Q: What does PET-MAD-S 1.6 (machine-learned potential) give for lanthanum indium fluoride (LaInF₆) (Fm-3m) (-1% isotropic strain within the (001) plane)?
A: The average volume per atom is 21 A^3/atom.

Task: estimate the r²SCAN result for praseodymium rhenium oxide (Pr₃ReO₇) (Cmcm).
Answer: average volume per atom 14 A^3/atom
In experiments on it, the volume is 14.09 Å³/atom (diffraction).

Task: estimate the OFR2 result for CsCl-type InRh (+0.8% isotropic strain within the (110) plane).
Answer: average volume per atom 16 A^3/atom
When unstrained InRh (Pm-3m) is measured, the volume is 16.32 Å³/atom (diffraction).

Q: What does r²SCAN give for Al3GaSe6 (Cm) (+1.5% biaxial strain in the (001) plane)?
A: The average volume per atom is 29 A^3/atom.